At the r²SCAN+rVV10 with HSE06 band edges level, F-43m ZnTe(100) on F-43m AlSb(100), fit 2 shows an Ev(ZnTe) - Ev(AlSb) of 0.01 eV. According to r2SCAN, La₃OS₂ in P-3m1 has a resistivity–mean free path product along the worst axis of 21.9 ×10⁻¹⁶ Ω m². At the HSE06 level, SrHfO₃ in P4mm shows a computed Eg (direct) of 5.66 eV, a computed E_gap with SO coupling of 5.30 eV and a computed direct band gap with SOC of 5.48 eV. Experiment gives SrHfO3 (Pnma) a band gap of 6.1 eV (film, spectroscopic ellipsometry). Experiment gives SrHfO3 (cubic perovskite, Pm-3m) a band gap of 6.1 eV. According to rVV10, Bi₂Sb₂S₃Te₃ in R-3m (under +6.75% shear between [1-100] and [0001]) has an E_strain of 11.16 meV per atom and a shearing stress (τ) of 1.767 GPa.